r2SCAN+rVV10 gives SnHfSe₃ in P2₁/m, monoclinic a pressure coefficient of the band gap dE_g/dP of -110 meV/GPa, a calculated volume deformation potential of the band gap aV of 3.10 eV, a calculated dE_g^dir/d ln V of 3.03 eV and an incompressibility K of 28.2 GPa. r²SCAN gives Al₆La₄O₁₅ in C2/c, monoclinic a pressure coefficient of the band gap dE_g/dP of 60.4 meV/GPa, a calculated volume deformation potential of the band gap aV of -5.03 eV, a calculated dE_g^dir/d ln V of -4.24 eV and an incompressibility K of 83.3 GPa. r2SCAN+rVV10 predicts that SiSF₂ in Pnna, orthorhombic has a pressure coefficient of the band gap dE_g/dP of -371 meV/GPa, a calculated volume deformation potential of the band gap aV of 2.79 eV, a calculated dE_g^dir/d ln V of 2.79 eV and an incompressibility K of 7.5 GPa. r²SCAN predicts that TaSnGaO₆ in P3̄1c, trigonal has a pressure coefficient of the band gap dE_g/dP of 24.4 meV/GPa, a calculated volume deformation potential of the band gap aV of -5.24 eV and an incompressibility K of 214 GPa. r²SCAN gives AcIrH4 in C2/c a pressure coefficient of the band gap dE_g/dP of 14.3 meV/GPa, a calculated volume deformation potential of the band gap aV of -1.04 eV, a calculated dE_g^dir/d ln V of -0.90 eV and an incompressibility K of 72.5 GPa. As measured, Bi2Se3 (rhombohedral tetradymite, R-3m) has a bulk modulus of 53 GPa (300 K, high-pressure powder XRD). r2SCAN+rVV10 gives bismuth(III) selenide in P3̄m1, trigonal a pressure coefficient of the band gap dE_g/dP of -120 meV/GPa, a calculated volume deformation potential of the band gap aV of 3.75 eV, a calculated dE_g^dir/d ln V of 3.75 eV and an incompressibility K of 31.3 GPa. r²SCAN gives Cd4OF6 in P42/nmc a pressure coefficient of the band gap dE_g/dP of 19.2 meV/GPa, a calculated volume deformation potential of the band gap aV of -2.04 eV, a calculated dE_g^dir/d ln V of -2.29 eV and an incompressibility K of 106 GPa. r²SCAN gives LiSbS₂ in C2/c, monoclinic a pressure coefficient of the band gap dE_g/dP of -261 meV/GPa, a calculated volume deformation potential of the band gap aV of 7.31 eV, a calculated dE_g^dir/d ln V of 5.82 eV and an incompressibility K of 28.0 GPa.